* rhombohedral In$_{2}$Sb$_{2}$Te$_{5}$ in R$\bar{3}$m, rhombohedral: r2SCAN+rVV10 volume 34.3 Å³/atom
* Cs2CePm2Se6 in C2/m: r2SCAN+rVV10 volume 36.0 Å³/atom
* orthorhombic YRuSi$_{3}$ in Cmmm, orthorhombic: r²SCAN volume 17.9 Å³/atom
* monoclinic Sc$_{4}$SeS$_{5}$ in C2/m, monoclinic: r²SCAN volume 22.2 Å³/atom
* tetragonal MgNiO$_{2}$ in I4$_{1}$/amd, tetragonal, biaxially strained by +1% in the (001) plane: PBEsol (remark: not the ground state) volume 9.2 Å³/atom
* orthorhombic Sr$_{3}$GaAlSn$_{2}$ in Imm2, orthorhombic: r²SCAN volume 31.4 Å³/atom
* monoclinic AgScI$_{4}$ in P2/m, monoclinic: r2SCAN+rVV10 volume 34.9 Å³/atom
* tungstenite (tungsten disulphide) in P6$_{3}$/mmc, hexagonal: rVV10 volume 18.6 Å³/atom; vs expt.: volume = 17.68 Å³/atom (diffraction)
* monoclinic Rh$_{4}$Si$_{5}$ in P2$_{1}$/m, monoclinic: r²SCAN volume 14.1 Å³/atom
* orthorhombic ZnIn$_{2}$SnN$_{4}$ in Pmn2$_{1}$, orthorhombic: r2SCAN+rVV10 volume 14.4 Å³/atom
* trigonal InAl$_{5}$As$_{3}$P$_{3}$ in P3m1, trigonal, biaxially strained by -1% in the (0001) plane: r²SCAN volume 22.2 Å³/atom
* cubic MnAu$_{2}$Ga in Fm$\bar{3}$m, cubic, -1.2% uniaxial strain parallel to [110]: PBEsol volume 15.8 Å³/atom
* trigonal CaMg$_{2}$Bi$_{2}$ in P$\bar{3}$m1, trigonal: r²SCAN volume 30.2 Å³/atom; vs expt.: volume = 29.57 Å³/atom (173 K, diffraction)
* cubic Ba$_{6}$ZrSe$_{8}$ in Fm$\bar{3}$m, cubic: PBEsol volume 35.4 Å³/atom
* tetragonal Cu$_{2}$Bi$_{2}$O$_{2}$SSe in P4mm, tetragonal, +2.4% uniaxial strain parallel to [001]: PBEsol+D3(BJ) volume 15.8 Å³/atom
* cubic PdAsSe in P2$_{1}$3, cubic: revTPSS volume 18.9 Å³/atom; vs expt.: volume = 18.87 Å³/atom (diffraction)
* orthorhombic LaPd$_{2}$P in Cmcm, orthorhombic: r²SCAN volume 19.7 Å³/atom
* tetragonal CsTcP in P4/nmm, tetragonal: r2SCAN+rVV10 volume 33.5 Å³/atom
* monoclinic C$_{9}$H$_{14}$Br$_{2}$N$_{4}$ in P2$_{1}$/m, monoclinic: r2SCAN+rVV10 volume 10.2 Å³/atom
* Sr2Sn2Bi in Cmmm: r2SCAN+rVV10 volume 33.1 Å³/atom
* AuInGa in P4/nmm: r²SCAN volume 21.3 Å³/atom
* Pb4SbAsBr2 in I-4m2: SOGGA volume 30.8 Å³/atom
* orthorhombic In$_{7}$AsP$_{6}$ in Cmc2$_{1}$, orthorhombic: r2SCAN+rVV10 volume 25.9 Å³/atom
* orthorhombic NaLiPu$_{2}$Se$_{4}$ in Cmcm, orthorhombic: r2SCAN+rVV10 volume 26.1 Å³/atom